* Fe3Sn2 (R-3m): GGA-PBEsol lattice constant a 5.248 Å, lattice constant c 19.44 Å, density 8.703 g/cm³, mean distance to the nearest neighbour 2.570 Å, shortest distance from Fe to its first shell of neighbours 2.515 Å, longest distance from Fe to its first shell of neighbours 2.733 Å; vs expt.: a = 5.344, c = 19.845 Å (rhombohedral)
* rhombohedral Zr₂VFe₃ (R3̄m, #166), Mo_Zr, 1 in 8: r²SCAN (remark: doubtful) lattice constant a 5.066 Å, lattice constant c 12.23 Å, mean distance from the doped site to its 16 nearest neighbours 2.959 Å, change in volume per atom -1.718 %
* tetragonal BaTeSe₂ (P4mm, #99): r²SCAN lattice constant a 5.417 Å, lattice constant c 4.343 Å, density 5.509 g/cm³, mean distance to the nearest neighbour 2.956 Å, mean distance from Se to its 2 nearest neighbours 2.789 Å
* tetragonal HgF (mercurous fluoride) (I4/mmm, #139), at 4 GPa: HSE06+D3 lattice constant a 3.542 Å, lattice constant c 11.03 Å, density 10.54 g/cm³, change in volume -9.831 %; vs expt.: HgF (I4/mmm) at ambient pressure: density = 8.73 g/cm³ (288 K); HgF (calomel type (D3_1), I4/mmm) at ambient pressure: a = 3.66, c = 10.9 Å
* tetragonal Sr₃CaZr₄O₁₂ (P4̄2m, #111): HSE lattice constant a 5.738 Å, lattice constant c 8.312 Å, density 5.216 g/cm³, mean distance to the nearest neighbour 2.180 Å
* PbZnSe₂, isolated sheet, two layers, parallel, Se over a hollow: rev-vdW-DF2 lattice constant a 4.038 Å, mean distance to the nearest neighbour 2.585 Å, height between the outermost atoms 12.82 Å, spacing of the two layers' centres 7.887 Å
* orthorhombic Co₂AuSn (Pmmm, #47), under +1% of biaxial strain in the (100) plane ({110} on the underlying tetragonal axes): GGA-PBEsol lattice constant a 3.556 Å, lattice constant b 3.957 Å, lattice constant c 4.033 Å
* iseite (Mn₂Mo₃O₈): vdW-DF3-opt2 lattice constant a 5.793 Å, lattice constant c 10.113 Å; vs expt.: a = 5.798, c = 10.271 Å (single crystal, 300 K, single-crystal X-ray diffraction)
* triclinic NiAsO₂ (P1, #1), no spin: r²SCAN lattice constant a 3.804 Å, lattice constant b 5.240 Å, lattice constant c 5.826 Å, density 5.467 g/cm³, mean distance to the nearest neighbour 1.818 Å
* orthorhombic Rh₂Ni₂Mg₃In (Fmmm, #69), +3% biaxial strain in the (100) plane: r²SCAN lattice constant a 6.091 Å, lattice constant b 8.837 Å, lattice constant c 8.970 Å, density 7.029 g/cm³, mean distance to the nearest neighbour 2.683 Å, shortest distance from Rh to its first shell of neighbours 2.683 Å
* β-Li3TaO4 (C2/c), Se substituting for O (site 4 of 4), 1 in 16: GGA-PBEsol lattice constant a 8.933 Å, lattice constant b 8.744 Å, lattice constant c 9.319 Å, mean distance from the doped site to its 6 nearest neighbours 2.401 Å, change in volume per atom 9.084 %
* CaTaO2N (Pmc21): MS2 lattice constant a 7.777 Å, lattice constant b 5.553 Å, lattice constant c 5.660 Å
* antifluorite potassium sulphide: optB86b-vdW lattice constant a 7.353 Å; vs expt.: a = 7.39 Å (fluorite, X-ray diffraction)
* cubic Ti₇Te (Fm3̄m, #225), at 12 GPa: r²SCAN lattice constant a 8.000 Å, density 6.001 g/cm³, mean distance to the nearest neighbour 2.829 Å, shortest distance from Te to its first shell of neighbours 2.829 Å, longest distance from Te to its first shell of neighbours 2.829 Å, change in volume -8.334 %
* orthorhombic Sc₂Zn₃In₃ (Pmmm, #47): r²SCAN lattice constant a 4.258 Å, lattice constant b 4.277 Å, lattice constant c 8.477 Å
* LuIr2 (Fd-3m): r2SCAN0 lattice constant a 7.430 Å; vs expt.: a = 7.46 Å (diffraction)